Simulation summary

crystal, symmetry, system, functional, remark, result, measured
Sc3In2N5, R-3m, -2.4% uniaxial strain along [0001], DFT (PBEsol), -, mh* (harmonic average over directions) 0.574 m0; strain energy 7.189 meV atom⁻¹; σ_uniaxial (tensile > 0) -7.896 GPa, -
B2AlN3, Imm2, -, PET-OMat-S (machine-learned potential), -, cell volume per atom 7.4 Å³/atom, -
CoAlO3, R-3, -, r2SCAN meta-GGA, -, ρ 5.22 g/cc; decomposition energy (negative if stable) 49 meV atom⁻¹; cohesive energy (E_coh) 5.64 eV per atom, -
AuLi, P63/mmc, -, DFT (PBE), doubtful, mean Fermi velocity ⟨vF⟩ 7.869 10⁵ m/s, -
NaAgHgO2, Cc, "gap: HSE06, wavelength: 589, thickness: 500", "r²SCAN+rVV10 with independent particles and HSE06's gap, at 589 nm", -, RI at 589 nm 2.64; Δn at 589 nm 0.720, -
MgCu2-type BaPd2, -, -, r2SCAN meta-GGA, -, calculated energy band gap 0.00 eV, -
CsCl-type RuAl, -, -, LAK, -, cell volume per atom 13.6 Å³/atom, volume = 13.39 Å³/atom (diffraction)
NaScZr2N4, R-3m, -, r2SCAN meta-GGA, -, electronic contribution to the dielectric constant 7.63; frequency of the lowest-lying optic mode at the zone centre 83 cm-1; highest Γ-point phonon frequency including LO–TO splitting 677 cm-1; frequency of the softest polar mode 139 cm-1; static birefringence 3.17, -
Lu10O11(SeO3)4, C2/c, -, HSE06 hybrid DFT, -, calculated energy band gap 5.64 eV, -
ellisite (Tl3AsS3), -, -, HSE06 hybrid DFT, -, calculated minimum direct band gap 1.75 eV, -
CuFeC2O6, R-3, -, DFT (PBE), -, maximum site-projected spin moment 3.814 μB, -
Ba2N, R-3m, +1% biaxial strain in the (0001) plane, optB88-vdW, -, min. optical phonon freq. at Γ (imag. as negative) 65.41 cm-1, -
Y2MgHfS6, P21/c, -, r2SCAN meta-GGA, -, bulk elastic modulus 78 GPa, -
CaMnO2, Pmmn, -, r²SCAN+U, -, maximum local magnetic moment 4.25 μB; magnetization 0.00 T; energy advantage of parallel spin alignment over the best alternative arrangement -22 meV per magnetic atom, -
AuAg2Cd, Fm-3m, -, PET-OMAD-S (machine-learned potential), -, min. optical phonon freq. at Γ (imag. as negative) 98.20 cm-1, -
PbB2O3F2, P31m, -, r2SCAN meta-GGA, -, formation energy per atom -2.60 eV per atom, -
EuCO3, R3m, -, r²SCAN+rVV10, -, maximum local magnetic moment 6.77 μB; magnetization 1.32 T; energy advantage of parallel spin alignment over the best alternative arrangement 4 meV per magnetic atom, -
L12 ScPt3, Pm-3m, -, r2SCAN meta-GGA, -, cell volume per atom 15.8 Å³/atom, volume = 15.50 Å³/atom (diffraction)
Hf2CoCuSn2, P3m1, -, r2SCAN meta-GGA, -, ρ 10.88 g/cc; cohesive energy (E_coh) 5.01 eV per atom; electronic density of states at the Fermi level N(EF) 0.11 per eV per atom, -
Li3NiCoO5, P-1, -, r²SCAN+U, -, ρ 4.59 g/cc; decomposition energy (negative if stable) 10 meV atom⁻¹, -
wurtzite CoO, P63mc, -, r2SCAN meta-GGA, -, energy advantage of parallel spin alignment over the best alternative arrangement -85.4 meV per magnetic atom, -
Ti2Ag2Al, I4/mmm, "wavelength: 300, thickness: 10", DFT (PBEsol), -, "lowest of the three principal plasma energies 2.71 eV; plasma frequency anisotropy ωp,mid/ωp,max along the principal axes 1; reflectance at 300 nm 61 %; localized surface plasmon resonance quality factor −ε1/ε2 at 300 nm 0.86; CIELAB lightness 84; a* (CIE 1976 L*a*b*) -3", -
ZnSiN2, R-3m, +3% uniaxial strain along [1-100], PBE+D3, -, calculated smallest direct gap 2.639 eV, -
MoBrCl2, Cmc21, -, r²SCAN+rVV10, -, formation energy per atom -1.09 eV per atom, -
Be2C, Fm-3m, -, r2SCAN meta-GGA, -, cell volume per atom 6.7 Å³/atom, volume = 6.77 Å³/atom (diffraction)
CrB-type NiB, -, -, DFT (PBEsol), -, density of states N(E) averaged over approximately EF ± 0.2 eV 0.285 states/eV per atom; mean Fermi velocity ⟨vF⟩ 4.538 10⁵ m/s; direction-averaged Drude plasma frequency 4.954 eV; orientation-averaged ρλ product 10.90 10⁻¹⁶ Ω m², -
fcc Ir, Fm-3m, -, r2SCAN meta-GGA, -, cell volume per atom 14.2 Å³/atom, volume = 14.15 Å³/atom (diffraction)
Li5Pt3Sb3, I-4m2, -, r2SCAN meta-GGA, -, formation energy per atom -0.72 eV per atom, -
MgZnO2, P4/mmm, +1.5% shear strain between [001] and [100], PET-MAD-S 1.6 (machine-learned potential), -, strain energy 0.803 meV atom⁻¹; shear component of the stress tensor 1.776 GPa, -
Cs4Pb3P4S15, P1, -, r2SCAN meta-GGA, -, ρ 3.68 g/cc; cohesive energy (E_coh) 3.49 eV per atom, -
Ca2BrF2, P4mm, -, r2SCAN meta-GGA, -, lowest of the three principal plasma energies 0.01 eV; solar absorptivity of a planar surface 76 %; localized surface plasmon resonance quality factor −ε1/ε2 at 1550 nm 1.98; reflectance at 1550 nm 57 %; polarization contrast in reflectance at 1550 nm 70 points, -
PbThTe, P4/nmm, -, DFT (PBEsol), -, ρ(300 K) 12.0 μΩ-cm, -